Computed values

Compound, Symmetry, System, Functional, Remark, Result, expt.
LuSe5, Cmcm, -3% biaxial strain in the (010) plane, TM, -, mean density of states in a window of roughly ±0.4 eV centred on EF 0.379 states/eV per atom, -
Mg2HgS3 (magnesium mercury sulfide), "Cc, #9", -, r2SCAN meta-GGA, doubtful, reciprocal of the direction-averaged inverse hole effective mass 0.724 m₀, -
Sc5ZnIn3, P63/mcm, -, r2SCAN meta-GGA, -, mean atoms-in-molecules (AIM) charge on Sc 1.41 e; mean atoms-in-molecules (AIM) charge on Zn -1.01 e; mean atoms-in-molecules (AIM) charge on In -2.01 e, -
TaNi3Al2 intermetallic, "P4/mmm, #123", -, r2SCAN meta-GGA, -, ΔHf -0.52 eV per atom, -
amorphous In90W10 oxide, -, -, r2SCAN+rVV10, a learned potential made the glass, Cahill-Pohl minimum thermal conductivity at 300 K 0.85 W/(m·K); Cahill–Pohl κ_min(T → ∞) 0.94 W/(m·K); longitudinal sound velocity 4.74 km s⁻¹; shear wave speed 2.35 km s⁻¹, -
C8O4Te2, Pnnm, +1% biaxial strain in the (001) plane, r2SCAN+D3(BJ), -, E_strained − E_unstrained 0.254 meV atom⁻¹; ⟨σ∥⟩ (tension positive) 0.239 GPa, -
Co2Si3 (cobalt silicide), "P63/mmc, #194", -, r2SCAN meta-GGA, -, net magnetization 0.00 μ_B/atom, -
PbCl2-type BaBrCl, -, -, HSE06 hybrid DFT, -, electronic contribution to the dielectric constant 3.14; optical index n 1.77; linear birefringence 0.008; below-bandgap Fresnel reflectance 0.078; electronic polarisability 9.64 Å³ per formula unit, -
alpha-Al2O3, R-3c, Ca on Al's site next to a vacancy of O, PBE0, at or just beyond a band edge in HSE06, trap level Et − Ev (2-/-) 8.52 eV; trap depth Ec − Et (2-/-) 0.34 eV, -
I4/mmm SrO2(001) on P63/mmc MoTe2(0001), -, -, r2SCAN+rVV10, -, work of separation W_sep 0.37 J m-2; minimum distance across the interface d_min 3.04 Å; interface dipole potential step ΔV -0.22 eV, -
fluorite-type BaBr2, Fm-3m, -, LAK, -, ΔHf -2.71 eV per atom, BaBr2 (Pnma): formation enthalpy = -757.2 kJ/mol (quoted from a thermochemical compilation)
Rb3Sb2Br9, "P-3m1, #164", electrons, r2SCAN + spin-orbit coupling, -, Seebeck coefficient α for a doping density of 1e+18/cm³ at 900 K -672 μV/K; Seebeck coefficient α for a doping density of 1e+19/cm³ at 900 K -474 μV/K; Seebeck coefficient α for a doping density of 1e+20/cm³ at 900 K -276 μV/K; Seebeck coefficient α for a doping density of 1e+21/cm³ at 900 K -80 μV/K, -
Sr2Cu4BiAs3 (strontium copper bismuth arsenide), "P-4m2, #115", -, r2SCAN meta-GGA, -, bulk resistivity times mean free path along the axis where the product is largest 138 ×10⁻¹⁶ Ω m², -
Th2S5 (thorium sulfide), "Pbcn, #60", "phosphorus substituting for sulfur, 8d: 0.1, 0.4, 0.15", DD-RSH-CAM, -, trap level Et − Ev (-/0) 0.60 eV; trap depth Ec − Et (-/0) 2.21 eV, -
C12H8Cl2N2O5, "P-1, #2", -, r2SCAN+rVV10, -, first-neighbor distance r(H–O) 0.98 Å; first-neighbor distance r(C–H) 1.08 Å; first-neighbor distance r(C–O) 1.22 Å; first-neighbor distance r(O–N) 1.22 Å; first-neighbor distance r(C–N) 1.32 Å; nearest-neighbour C–C distance 1.38 Å, -
FeNi3 (100)/t-ZrO2 (001) interface, -, -, r2SCAN+rVV10, -, minimum distance across the interface d_min 1.97 Å; interface dipole potential step ΔV 0.26 eV, -
CsSnMoF6 (cesium tin molybdenum fluoride), "Imma, #74", -, r2SCAN+U, -, electron band mass 1.10 m₀, -
Na5PS4Cl2, Amm2, -, r2SCAN shifted to the HSE06 gap, -, "E_onset (direct absorption, α = 1/μm) 4.47 eV; theoretical absorption threshold measured from the band-gap energy 0.56 eV; E_onset (direct absorption, α = 10/μm) 5.34 eV; 589 nm absorption coefficient due to k-conserving transitions 0.00 per μm; theoretical maximum power conversion efficiency of a 0.5 μm thick solar cell from direct absorption 0.0 %", -
In2ThBr6 (indium thorium bromide), "C2/c, #15", -, HSE06 hybrid DFT, -, theoretical smallest valence-to-conduction band separation at the same k-point 3.60 eV; theoretical band gap including spin-orbit coupling 3.49 eV; theoretical SOC-corrected minimum direct gap 3.56 eV, -
Sc3NbRu4, I4/mmm, -, r2SCAN meta-GGA, -, volume-specific absorption cross-section σ_abs/V of a small sphere in H₂O (400–700 nm) 10 μm²/μm³; volume-specific absorption cross-section σ_abs/V of a small sphere in H₂O (700–1350 nm) 6.2 μm²/μm³, -
Cs3Bi2I6Cl3, P-3m1, -, r2SCAN+rVV10, -, first-neighbor distance r(Bi–Cl) 2.89 Å; first-neighbor distance r(Bi–I) 2.93 Å; first-neighbor distance r(Cs–Cl) 3.93 Å; first-neighbor distance r(Cs–I) 4.02 Å, -
MgPd2Si (magnesium palladium silicide), "Pnma, #62", -, r2SCAN meta-GGA, -, cell volume per atom 15.6 Å³/atom, -
Cs2ZnP2Se6, P-1, -, r2SCAN+rVV10, -, energy above the ground-state hull 0.0 meV atom⁻¹; cohesive energy per atom 3.20 eV per atom; mass density 4.35 g/cc, -
LiBaSb (lithium barium antimonide), "P63/mmc, #194", -, r2SCAN+rVV10, -, energy above the ground-state hull 0.0 meV atom⁻¹; cohesive energy per atom 3.36 eV per atom; mass density 4.66 g/cc; ΔHf (incl. SOC) -1.149 eV per atom, -
Cs4K2CuSi2O8, "P42/mnm, #136", -, r2SCAN meta-GGA, without LO-TO splitting, highest-frequency Γ mode without LO–TO splitting 952 cm-1, -
spinel MnSc2Se4, -, evaluated at temperature T = 600 K, r2SCAN meta-GGA, -, median mean free path (MFP) of heat-conducting phonons 46 nm; median group velocity vg of the heat carriers 2.2 km s⁻¹; τ_median of heat-conducting phonons 17 ps, -
Cd3BeS4 (cadmium beryllium sulfide), "P-43m, #215", "indium substituting for cadmium, growth conditions most conducive to defect formation", r2SCAN with HSE06 band edges, further charges may be stable, defect formation energy at the valence band maximum (q = +1) -1.81 eV; defect formation energy at the valence band maximum (q = -1) 3.78 eV, -
double perovskite Sr2YRuO6, -, -, r2SCAN meta-GGA, -, F_vib including zero-point energy at 50 K 57 meV atom⁻¹; F_vib including zero-point energy at 100 K 55 meV atom⁻¹; F_vib including zero-point energy at 200 K 44 meV atom⁻¹; F_vib including zero-point energy at 298 K 24 meV atom⁻¹; F_vib including zero-point energy at 600 K -73 meV atom⁻¹; F_vib including zero-point energy at 1000 K -259 meV atom⁻¹, -
Ca2Ag5 intermetallic, "Ibam, #72", -, r2SCAN meta-GGA, -, D(EF) 0.38 per eV per atom, -
Mg15Ga intermetallic, "P-6m2, #187", -, r2SCAN meta-GGA, -, Ga 4s electron count per atom (filled states) 1.8; mean energy of the filled gallium 4s states measured from the Fermi level -6.06 eV; Ga 4p electron count per atom (filled states) 3.6; mean energy of the filled gallium 4p states measured from the Fermi level -2.61 eV, -
BeSc2Se4 (beryllium scandium selenide), "Pnma, #62", -, HSE06 hybrid DFT, -, theoretical smallest valence-to-conduction band separation at the same k-point 2.23 eV, -
CaZn2Si4As6, "P3, #143", -, "r2SCAN, of the electrons alone, at long wavelengths", -, linear birefringence 0.515; optical index n 3.379, -